Computed values

Compound; Symmetry; System; measured; Theory; Remark; Result
CoAsS; Pmn21; -; -; r²SCAN; -; "stiffness coefficient c44 132 GPa; stiffness coefficient c55 83.9 GPa; stiffness coefficient c66 126 GPa"
Rb3PdH5; P4/mbm; Cd on Rb's site, site 4h at 0.18 0.68 0.5; -; r2SCAN with HSE06 band edges; -; "zero-phonon line (ZPL) for hole capture at q = -1 2.17 eV; relaxation energy for hole capture in charge state -1 1.32 eV; average phonon energy ⟨ħω⟩ for hole trapping at a defect of charge -1 44 meV; lower bound on the electron–phonon coupling strength (Huang–Rhys S) for hole capture at defect charge -1 29.9; ΔEb (classical, nonradiative hole capture, q = -1) 0.14 eV; PL band maximum ħω_max for radiative capture of a VBM hole in charge state -1 0.85 eV"
CuMnSi2Zr; I-4m2; -; -; r2SCAN with spin–orbit coupling; -; "magnetocrystalline anisotropy K -0.60 MJ/m³; magnetic anisotropy ΔE -0.28 meV per magnetic atom"
ZrNCl on In2Se3-oct; -; -; -; r2SCAN+rVV10 with HSE06 band edges; -; conduction band step from In2Se3-oct to ZrNCl 0.874 eV
B4Fe5Hf2; Fmmm; -; -; r²SCAN; -; "shortest Fe–B bond length 1.96 angstrom; shortest Hf–B bond length 2.61 angstrom"
MnCo3Al2; P4/mmm; (110) surface; -; RPBE; -; E_ads(N) from RPBE -1.14 eV
VMn2Ru; F-43m; -; -; r²SCAN; -; mean atomic volume 14 A^3/atom
AlGa4PSb4; R3m; zinc on the gallium site (site 3 of 4), 1 in every 12 substituted; -; r²SCAN; -; "cell length a 4.238 angstrom; c-axis length 52.24 angstrom; average distance from the impurity site to the 4 nearest atoms 2.595 angstrom; volumetric strain based on volume per atom -0.448 %"
CaYIn6; P4/mmm; -; -; r²SCAN; -; "Bader partial charge averaged over Ca sites 1.28 e; Bader partial charge averaged over Y sites 1.47 e; Bader partial charge averaged over In sites -0.46 e"
Ca13Ga14; C2/m; -; -; r²SCAN; -; "average Bader volume of Ca 15.8 Å3; average Bader volume of Ga 31.5 Å3"
cubic In2O3; -; germanium on the indium site neighboring silicon on the indium site; -; HSE06; -; "binding energy (Fermi level at the host's own trapped hole's level, > 0 is attractive) -0.01 eV; binding energy (EF = Ev + Eg/2, > 0 is attractive) -0.01 eV; binding energy (n-type limit, EF = Ec, > 0 is attractive) -0.01 eV; binding energy (neutral defects, > 0 is attractive) -0.01 eV"
Ce3IS8Si2; C2/c; -; -; r²SCAN; -; saturation magnetisation μ_0M_s 0.068 T
Ra2Fe2O5; P4/mmm; -; -; r2SCAN+U; -; E_f -2.2 eV atom⁻¹
LaAgAuGe2; I-4m2; -; -; r²SCAN; -; "average Bader volume of La 22.6 Å3; average Bader volume of Ag 19.1 Å3; average Bader volume of Au 23.3 Å3; average Bader volume of Ge 19.6 Å3"
O6PbRaTe; P312; -; -; PET-MAD-S 1.6 (machine-learned potential); -; "arithmetic mean of the Voigt and Reuss shear moduli 37.12 GPa; Hill Young's modulus EH 95.77 GPa; C11 161.2 GPa; C12 82.09 GPa; C13 44.57 GPa; C33 80.44 GPa"
Al2B4N5Sb; R3; on the lattice of Al2B4N5As; -; HSE06; -; calculated E_gap 3.6 eV
W2MoO7; P1; -; -; r2SCAN+U+rVV10; -; E_f -2.1 eV atom⁻¹
CdK4P2; R-3m; -; a = 5.681 Å (single crystal, single-crystal X-ray diffraction); PBEsol; -; "theoretical density 2.234 g/cm^3; average distance from each atom to its closest neighbor 2.893 angstrom; cell length a 5.630 angstrom; c-axis length 26.87 angstrom; d_avg (P site to first-shell neighbours) 2.390 angstrom"
AsScSe; Pnma; -; -; r²SCAN; -; "hydrostatic pressure coefficient of the energy gap -16.2 meV/GPa; calculated volume deformation potential of the band gap aV 1.33 eV; calculated slope of the minimum direct gap vs. ln(V/V0) 0.23 eV; bulk modulus −V(∂P/∂V) 82.1 GPa"
CaSn5; Immm; -; -; r²SCAN; -; "plasma frequency ωp 6.09 eV; RMS Fermi velocity 9.91 ×10⁵ m/s; ρ0 × λ 14.4 ×10⁻¹⁶ Ω m²; lowest plasma frequency ωp 4.40 eV; Drude plasma energy (maximum over directions) 7.00 eV; resistivity × MFP along the best axis 11.3 ×10⁻¹⁶ Ω m²"
MgCu2(111) [Fd-3m] grown on Bi2Se3(0001) [R-3m]; -; -; -; r2SCAN+rVV10; -; "shortest interatomic distance across the interface 2.34 angstrom; interface dipole (ID) -0.851 eV"
Fm-3m Al(100) on P21/c HfO2(111); -; -; -; r2SCAN+rVV10; this method failed a lab check: work of separation; work of interfacial separation 0.996 J/m²
HoLiO8W2; P2/c; temp. 300 K; -; r²SCAN; -; "median mean free path of heat-carrying phonons 3.1 nm; median phonon group velocity (heat-carrying modes) 1.9 km s⁻¹; median τph (heat carriers) 1.7 ps"
ReAl6; Cmcm; -; -; r²SCAN; -; bulk modulus B 122 GPa